First-principles data

compound; space group; case; theory; remark; result; lab value
Dy(OH)2Br; No. 11; -; r2SCAN+rVV10; -; "hole density of states mass 2.3 m_e; effective density of valence states at 300 K 9e+19 per cm³; distance to the next valence band 0.08 eV"; -
Y3Mg3IrCuZn; No. 174; -; DFT-r2SCAN; -; "field gradient Vzz (Cu) 0.90 ×10²¹ V/m²; field gradient's asymmetry (Cu) 0.00; quadrupole coupling size (Cu) 4.78 MHz; highest NQR line (Cu) 2.39 MHz; field gradient Vzz (Zn) 2.53 ×10²¹ V/m²; field gradient's asymmetry (Zn) 0.00"; -
La6InAgZn4 intermetallic; No. 139; under uniaxial strain of +2.4% in the [001] direction; PET-OMat-S (machine-learned potential); -; lowest optical phonon at the zone centre (negative if imaginary) 25.89 cm⁻¹; -
AgBrCl; Cm; -; r2SCAN+rVV10; -; "plasma frequency 0.51 eV; rms Fermi velocity 1.21 ×10⁵ m/s; resistivity times mean free path 256 ×10⁻¹⁶ Ω m²; lowest plasma frequency 0.12 eV; highest plasma frequency 0.71 eV; resistivity times mean free path along best axis 137 ×10⁻¹⁶ Ω m²"; -
lanthanum oxide LaO2; No. 71; (010) surface plane, 13.2 Å slab; DFT-HSE06; -; surface electron affinity 1.0 eV; -
CaNbVIr2 intermetallic; No. 119; -; DFT-r2SCAN; -; "colour CIELAB (L*) 74; colour CIELAB (a*) -4; colour CIELAB (b*) 5; colour CIELAB (C*) 6"; -
zinc-blende beryllium monosulfide; -; -; DFT-r2SCAN; -; lattice thermal conductivity in its best direction at 300 K by the Boltzmann equation in r2SCAN 149.78 W/(m K); -
ZnTe; F-43m; interstitial Cr; r2SCAN+rVV10 with HSE06 band edges; -; "transition level above valence band (+2/+1) 0.20 eV; transition level below conduction band (+2/+1) 2.12 eV"; -
lead cadmium uranium oxide PbCdUO6; No. 65; -; HSEsol; -; net moment 0.0 μB per atom; -
lanthanum rhodium antimonide LaRh2Sb; No. 62; -; DFT-r2SCAN; -; "states at the Fermi level per eV per atom of its element (La 5d) 0.32; states at the Fermi level per eV per atom of its element (La 4f) 0.055; states at the Fermi level per eV per atom of its element (Rh 4d) 0.50; states at the Fermi level per eV per atom of its element (Sb 5s) 0.017; states at the Fermi level per eV per atom of its element (Sb 5p) 0.33"; -
Ti6SnBi intermetallic; No. 200; -; DFT-r2SCAN; -; mean spins with what they induce (Ti) 1.03 μB; -
Y3PdAl3Sn2; P-62m; -; DFT-r2SCAN; -; "states at the Fermi level per eV per atom of its element (Y 4d) 0.63; states at the Fermi level per eV per atom of its element (Pd 4d) 0.34; states at the Fermi level per eV per atom of its element (Al 3p) 0.26; states at the Fermi level per eV per atom of its element (Sn 5s) 0.035; states at the Fermi level per eV per atom of its element (Sn 5p) 0.20"; -
Ag2HfTe3; C2/m; -; r2SCAN+rVV10 shifted to the HSE06 gap; -; "refractive index at 589 nm (along b) 3.81; refractive index at 589 nm (at 27° from a) 3.69; refractive index at 589 nm (at 24° from c) 4.24"; -
strontium iron iridium oxide Sr3Fe2IrO9; No. 12; -; DFT-HSE06; -; "sizes of the largest moments within atomic spheres (Fe) 3.95 μB; sizes of the largest moments within atomic spheres (Ir) 1.22 μB; sizes of the largest moments within atomic spheres (O) 0.23 μB"; -
barium strontium chromium nitride Ba2SrCrN4; No. 59; -; DFT-r2SCAN; -; volume 18 Å³ per atom; -
Cu3AsSeS3; No. 8; -; DFT-r2SCAN; -; "rms displacement at 298 K (Se, a) 0.092 Å; rms displacement at 298 K (Se, b) 0.103 Å; rms displacement at 298 K (Se, c) 0.100 Å; rms displacement at 298 K (S, a) 0.096 Å; rms displacement at 298 K (S, b) 0.098 Å; rms displacement at 298 K (S, c) 0.098 Å"; -
Fe3Pt intermetallic; No. 123; -; DFT-r2SCAN; doubtful: it includes the strain energy of another functional's geometry; energy of formation -0.2 eV per atom; -
dicobalt phosphide/β-Ga2O3(-201) stack; -; -; DFT-r2SCAN; -; interface energy 1.76 J/m²; -
Ni16CoFe6Si7O40; No. 44; -; DFT-r2SCAN; -; bulk modulus 205 GPa; -
2H-niobium(IV) selenide; No. 194; -; r2SCAN+rVV10; -; "zero point swelling 0.29 % of volume; volume at 300 K 22.81 Å³/atom; density at 300 K 6.09 g/cm³; static bulk modulus 36 GPa; bulk modulus at 0 K 35 GPa; bulk modulus at 300 K 33 GPa"; volume 21.44 Å³/atom (diffraction), density 6.3 g/cm³ (2H), bulk modulus 41 GPa
potassium calcium neptunium fluoride K2CaNpF8; No. 119; -; r2SCAN+U; -; magnetisation 0.19 T; -
strontium manganese ruthenium arsenide SrMnRuAs2; No. 119; -; DFT-r2SCAN; -; largest spin moment within a sphere 3.44 μB; -
BaSr2As2; P-3m1; As vacancy; DD-RSH-CAM; further charges may be stable; "transition level above valence band (+3/+2) 0.20 eV; transition level below conduction band (+3/+2) 2.12 eV; transition level above valence band (+2/+1) 1.13 eV; transition level below conduction band (+2/+1) 1.19 eV"; -
Ti4Mo3 intermetallic; No. 12; -; DFT-r2SCAN; -; "magnetisation 0.044 T; spin polarisation at Fermi level 6 %"; -
octalithium plumbate (Li8PbO6); No. 148; -; DFT-r2SCAN; -; "mean Bader basin volume (Li) 2.9 Å³; mean Bader basin volume (Pb) 13.7 Å³; mean Bader basin volume (O) 16.7 Å³"; -
PuGeF7; No. 4; -; r2SCAN+U; -; site moments (Pu) 4.39 μB; -
Hf3Zr3AlBi2 intermetallic; No. 189; -; DFT-r2SCAN; -; "electrons per atom (filled shells, Bi 6s) 1.6; band centre from the Fermi level (filled shells, Bi 6s) -11.89 eV; electrons per atom (filled shells, Bi 6p) 3.7; band centre from the Fermi level (filled shells, Bi 6p) -3.58 eV"; -
Li17Zr9N17; R3m; neutral N vacancy; DFT-r2SCAN; -; change of the net moment by a vacancy 0.00 μB; -
Tc8Co; I4/mmm; -; r2SCAN+DMFT at 600 K with a fixed double counting; with mostly assumed scattering; paramagnet's electronic thermal conductivity at 600 K by DMFT 109.9 W/(m K); -
FeCoMn intermetallic; No. 62; -; DFT-r2SCAN; -; "lattice constant a 4.245 Å; lattice constant b 3.864 Å; lattice constant c 7.320 Å; density 9.389 g/cm³; mean distance to the nearest neighbour 2.388 Å; shortest distance from Fe to its first shell of neighbours 2.384 Å"; -
AgMoTeO6; No. 163; -; DFT-r2SCAN; -; "energy above hull 118 meV/atom; cohesive energy 4.34 eV/atom; density 5.87 g/cm³; formation energy with spin-orbit coupling -1.241 eV/atom"; -
tin niobium molybdenum oxide SnNbMoO6; No. 102; absolute temperature 600 K; r2SCAN+U; -; "cubic forces at classical thermal displacements percent of harmonic 21; four phonon percent of heat carrying phonons scattering 8; tunnelling percent of conductivity 9"; -